First-principles data

r2SCAN+DMFT at 600 K, paramagnetic gives BiRhO$_{3}$ (space group Fd$\bar{3}$m) (double counting: following, bands: r2scan, kelvin: 600) a paramagnetic DMFT band gap of 0.0 eV, a DMFT quasiparticle mass enhancement m*/m$_{b}$ of 1.13, a Sommerfeld constant per formula unit calculated within DMFT of 6.2 mJ/(mol K²), a largest long-lived local moment along one axis in paramagnetic DMFT of 0.14 μB and a maximum instantaneous local moment along a single axis (DMFT) of 1.23 μB. In experiments on BiRhO3 (Pnma), the band gap is 1.3 eV (powder, diffuse reflectance).
PET-MAD-S 1.6 (machine-learned potential) predicts that RbTaBr$_{6}$ (space group R$\bar{3}$m) has a formation energy per atom of -1.47 eV atom⁻¹.
r²SCAN gives Li$_{2}$BaSbH (space group Cmcm) a hole effective mass along the c axis of 0.18 mₑ, a m$_{h}$* (∥ a) of 0.29 mₑ and a hole effective mass along the b axis of 2.6 mₑ.
HSE06 predicts that VCoNiSi$_{3}$ (space group R3m) (ε_[1$\bar{1}$00] = +0.75%, uniaxial) has a calculated lowest direct bandgap of 1.337 eV and a median photon energy hν for optical transitions of 3.037 eV.
r2SCAN+rVV10 gives Na4ZnAs2 (space group R-3m) a m*$_{DOS}$ (electrons) of 0.20 mₑ, a 300 K effective density of conduction-band states N$_{C}$ of 2.2e+18 per cm³, an energy separation to the next conduction band of 2.24 eV, a hole mass of 1.3 mₑ, a hole DOS mass m$_{dh}$ of 3.0 mₑ and a N$_{v}$ at 300 K of 1.3e+20 per cm³.
r2SCAN+rVV10 predicts that NiP$_{2}$S$_{6}$ (space group C2) (T/K = 600) has a cutoff frequency for 50% of the phonon heat transport in 100 nm grains of 62 cm-1 and a cutoff frequency for 90% of the phonon heat transport in 100 nm grains of 125 cm-1.
r2SCAN+rVV10 predicts that RbEuPS4 (space group P21/m) has a shortest P–S bond length of 2.03 Å, a shortest Eu–S bond length of 2.93 Å and a shortest Rb–S bond length of 3.41 Å.
r²SCAN gives the Te–vacancy complex (TeAs–VGa) in CuAu-I ordered In$_{0.5}$Ga$_{0.5}$As (space group P$\bar{4}$m2) (ordered alloy structure) a minimum energy found with respect to the nearest pair for charge -2 and defect–defect distance 4.84 Å of 0.53 eV and a minimum energy found with respect to the nearest pair for charge -2 and defect–defect distance 5.01 Å of 0.54 eV.